How well do first-principles methods describe C15 PuNi2 (Fd-3m)?

Lattice constant a. Calculations give 6.975 Å with PBEsol. Experiment gives 7.141 Å (Cu2Mg type, Pu-rich, X-ray diffraction) and 7.16 Å (diffraction).

Volume. Calculations give 14.85 Å³/atom with r²SCAN, 15.12 Å³/atom with MACE-MPA-0 (machine-learned potential), 15.23 Å³/atom with optPBE-vdW, 14.14 Å³/atom with PBEsol, 13.7 Å³/atom with LDA, 14.66 Å³/atom with HSEsol and 14.29 Å³/atom with rMS-RPBEl. In the lab it is 15.29 Å³/atom (diffraction).

Density. Calculations give 14.08 g/cm³ with PBEsol. In the lab it is 13.1 g/cm³ (Cu2Mg type, X-ray).